Th3N4 (R-3m): calculated and measured properties

Band gap: expt.: 1.7 eV | calculated: PBEsol 1.31 eV; HSE06 2.39 eV; PBE 1.45 eV; rev-vdW-DF2 1.39 eV; DD-r2SCANH with spin-orbit coupling 2.46 eV; PBE0 3.11 eV; r²SCAN 1.78 eV; vdW-DF2 1.68 eV; LDA 1.28 eV; optB88-vdW 1.47 eV; MS2 1.54 eV; mTASK 2.29 eV; SCAN 1.72 eV; HSE06 with spin-orbit coupling 2.25 eV
Density: expt.: 10.5 g/cm³ (α) | calculated: PBE 10.47 g/cm³; HSE06 10.63 g/cm³; r2SCANh 10.53 g/cm³; r2SCAN+rVV10 10.6 g/cm³; r²SCAN 10.5 g/cm³; PBEsol 10.82 g/cm³; HSE06+D3 10.97 g/cm³
Lattice constant c: expt.: 27.385 Å (hR7); 27.39 Å (hexagonal) | calculated: HSEsol 27.07 Å; r2SCAN+D4 27.33 Å; PBE 27.48 Å; r2SCAN0 27.46 Å; vdW-DF-cx 26.95 Å; HSE06 27.39 Å; PBEsol 26.92 Å; PBE0 27.41 Å; vdW-DF3-opt2 27.14 Å; r2SCAN-L 27.47 Å; optB86b-vdW 27.16 Å; r²SCAN 27.47 Å; LDA 26.65 Å; RPBE 27.77 Å
Heat capacity at 300 K: expt.: 155.9 J/(mol K) (heat capacity, 298 K); 37.1 cal/(mol K) (heat capacity, 293 K) | calculated: r2SCAN, quasi-harmonic to first order, at constant pressure, with the electrons' part, if any 149.1 J/(K mol Th3N4)
Lattice constant a: expt.: 3.875 Å; 3.871 Å (hR7); 3.87 Å (hexagonal); 3.873 Å (diffraction) | calculated: LDA 3.838 Å; PBEsol 3.854 Å; PBE 3.879 Å; HSE06 3.856 Å; vdW-DF3-opt2 3.872 Å; revTPSS 3.88 Å; r2SCAN+rVV10 3.868 Å; RPBE 3.893 Å; rev-vdW-DF2 3.875 Å; r²SCAN 3.874 Å; SCAN 3.867 Å; r2SCAN0 3.858 Å; BLYP 3.913 Å; PBE0 3.857 Å
Formation energy: expt.: -309.6 kcal/mol, or -1.918 eV/atom (formation enthalpy, 298 K, reaction bomb calorimetry); -1315 kJ/mol, or -1.947 eV/atom (formation enthalpy, 298.15 K, National Bureau of Standards evaluation of thermochemical measurements); -309 kcal/mol, or -1.914 eV/atom (formation enthalpy, 298 K); -310 kcal/mol, or -1.92 eV/atom (formation enthalpy, 298 K) | calculated: PBE -1.582 eV/atom; LDA -1.871 eV/atom; SCAN -1.805 eV/atom; PET-OMat (a learned potential that was trained on PBE), at its own relaxed structure and not DFT's -1.604 eV/atom; rVV10 -1.711 eV/atom; r2SCAN+D4 -1.901 eV/atom; revPBE -1.453 eV/atom; r2SCANh -1.869 eV/atom; HSE06 -1.698 eV/atom; PBEsol -1.69 eV/atom; r²SCAN -1.84 eV/atom; B3LYP -1.79 eV/atom; revTPSS -1.626 eV/atom; PBE0 -1.738 eV/atom